Task: estimate the r²SCAN result for BaSr$_{3}$Si$_{8}$ [R32, no. 155].
Answer: mean linear thermal expansivity at 300 K 10.96 ×10⁻⁶ K⁻¹, thermodynamic Grüneisen parameter γ$_{th}$ at 300 K 1.300, heat capacity at constant pressure (300 K) 274.9 J/(mol K) and entropy S at T = 298.15 K 366.1 J/(mol K)

When CaTe (Fm-3m) is measured, the standard entropy is 80.8 J/(mol K) (B1, 298.15 K).
Q: What does GGA-PBEsol give for rock-salt CaTe [Fm-3m]?
A: The mean linear thermal expansivity at 300 K is 15.55 ×10⁻⁶ K⁻¹, the thermodynamic Grüneisen parameter γ$_{th}$ at 300 K is 1.478, the heat capacity at constant pressure (300 K) is 49.22 J/(mol K) and the entropy S at T = 298.15 K is 80.76 J/(mol K).

Q: What does GGA-PBEsol give for BeRu$_{3}$Ti$_{4}$ [Im$\bar{3}$m, no. 229]?
A: The mean linear thermal expansivity at 300 K is 6.933 ×10⁻⁶ K⁻¹, the thermodynamic Grüneisen parameter γ$_{th}$ at 300 K is 1.605, the heat capacity at constant pressure (300 K) is 180.88 J/(mol K) and the entropy S at T = 298.15 K is 198.08 J/(mol K).

Task: estimate the GGA-PBEsol result for Pt$_{4}$Se$_{3}$S [I$\bar{4}$2m, no. 121].
Answer: mean linear thermal expansivity at 300 K 2.692 ×10⁻⁶ K⁻¹, thermodynamic Grüneisen parameter γ$_{th}$ at 300 K 0.502, heat capacity at constant pressure (300 K) 183.76 J/(mol K) and entropy S at T = 298.15 K 269.20 J/(mol K)

Task: estimate the GGA-PBEsol result for Si2Te3S [C2].
Answer: mean linear thermal expansivity at 300 K 12.05 ×10⁻⁶ K⁻¹, thermodynamic Grüneisen parameter γ$_{th}$ at 300 K 0.475, heat capacity at constant pressure (300 K) 135.84 J/(mol K) and entropy S at T = 298.15 K 220.80 J/(mol K)

Task: estimate the r²SCAN result for Pt4In7Sn [P-43m].
Answer: mean linear thermal expansivity at 300 K 11.90 ×10⁻⁶ K⁻¹, thermodynamic Grüneisen parameter γ$_{th}$ at 300 K 2.057, heat capacity at constant pressure (300 K) 301.3 J/(mol K) and entropy S at T = 298.15 K 515.0 J/(mol K)

Q: What does PET-OMAD-S (machine-learned potential) give for SrBe$_{2}$N$_{2}$ [I4/mcm, no. 140] (remark: doubtful: differences from other cells or methods may come from unequal k-meshes, smearings or other settings)?
A: The mean linear thermal expansivity at 300 K is 10.42 ×10⁻⁶ K⁻¹, the α$_{⊥c}$(300 K) is 1.519 ×10⁻⁶ K⁻¹, the linear expansion coefficient α$_{∥c}$ at 300 K is 28.23 ×10⁻⁶ K⁻¹, the thermodynamic Grüneisen parameter γ$_{th}$ at 300 K is 1.225, the heat capacity at constant pressure (300 K) is 80.00 J/(mol K) and the entropy S at T = 298.15 K is 74.35 J/(mol K).

Task: estimate the r²SCAN result for Y$_{2}$TiAl$_{9}$ [P$\bar{3}$m1, no. 164].
Answer: mean linear thermal expansivity at 300 K 12.65 ×10⁻⁶ K⁻¹, thermodynamic Grüneisen parameter γ$_{th}$ at 300 K 1.609, heat capacity at constant pressure (300 K) 276.6 J/(mol K) and entropy S at T = 298.15 K 301.1 J/(mol K)

Task: estimate the GGA-PBEsol result for BaSr2SnO [P4/mmm].
Answer: mean linear thermal expansivity at 300 K 15.54 ×10⁻⁶ K⁻¹, thermodynamic Grüneisen parameter γ$_{th}$ at 300 K 1.526, heat capacity at constant pressure (300 K) 122.25 J/(mol K) and entropy S at T = 298.15 K 210.05 J/(mol K)

Q: What does r²SCAN give for TiNiGe half-Heusler?
A: The mean linear thermal expansivity at 300 K is 7.960 ×10⁻⁶ K⁻¹, the thermodynamic Grüneisen parameter γ$_{th}$ at 300 K is 1.504, the heat capacity at constant pressure (300 K) is 68.34 J/(mol K) and the entropy S at T = 298.15 K is 76.17 J/(mol K).

Task: estimate the PET-OMAD-S (machine-learned potential) result for PdPtAl$_{4}$ [P4/mmm, no. 123].
Answer: mean linear thermal expansivity at 300 K 7.562 ×10⁻⁶ K⁻¹, thermodynamic Grüneisen parameter γ$_{th}$ at 300 K 1.305, heat capacity at constant pressure (300 K) 137.34 J/(mol K) and entropy S at T = 298.15 K 169.86 J/(mol K)

Task: estimate the PET-OMAD-S (machine-learned potential) result for KLiSe [P4/nmm, no. 129].
Answer: mean linear thermal expansivity at 300 K 29.74 ×10⁻⁶ K⁻¹, thermodynamic Grüneisen parameter γ$_{th}$ at 300 K 1.358, heat capacity at constant pressure (300 K) 72.03 J/(mol K) and entropy S at T = 298.15 K 103.65 J/(mol K)

Experiment gives SrPd2As2 (I4/mmm) a heat capacity of 124 J/(mol K) (300 K, relaxation calorimetry).
Task: estimate the r²SCAN result for SrPd$_{2}$As$_{2}$ [Fmmm, no. 69].
Answer: mean linear thermal expansivity at 300 K 17.51 ×10⁻⁶ K⁻¹, thermodynamic Grüneisen parameter γ$_{th}$ at 300 K 2.302, heat capacity at constant pressure (300 K) 126.75 J/(mol K) and entropy S at T = 298.15 K 211.70 J/(mol K)

Task: estimate the GGA-PBEsol result for Li$_{9}$Bi$_{2}$Sb [Immm, no. 71].
Answer: mean linear thermal expansivity at 300 K 33.34 ×10⁻⁶ K⁻¹, thermodynamic Grüneisen parameter γ$_{th}$ at 300 K 1.527, heat capacity at constant pressure (300 K) 277.9 J/(mol K) and entropy S at T = 298.15 K 350.4 J/(mol K)

As measured, SrMoO4 (I41/a) has a linear thermal expansion coefficient of 11.5 10⁻⁶/K (powder, 298 to 1273 K, high-temperature X-ray diffraction), a Grüneisen parameter of 1.034 (Hill average from single-crystal elastic constants, ultrasonic pulse), a heat capacity of 116.7 J/(mol K) (298.15 K, low-temperature calorimetry) and a standard entropy of 128.9 J/(mol K) (tetragonal, 298 K).
Task: estimate the PET-OMAD-S (machine-learned potential) result for scheelite-type SrMoO4 [I41/a].
Answer: mean linear thermal expansivity at 300 K 12.52 ×10⁻⁶ K⁻¹, thermodynamic Grüneisen parameter γ$_{th}$ at 300 K 1.157, heat capacity at constant pressure (300 K) 117.24 J/(mol K) and entropy S at T = 298.15 K 138.12 J/(mol K)

Task: estimate the GGA-PBEsol result for Pd$_{3}$MgIn$_{2}$ [P$\bar{3}$m1, no. 164].
Answer: mean linear thermal expansivity at 300 K 14.91 ×10⁻⁶ K⁻¹, thermodynamic Grüneisen parameter γ$_{th}$ at 300 K 2.416, heat capacity at constant pressure (300 K) 150.00 J/(mol K) and entropy S at T = 298.15 K 240.24 J/(mol K)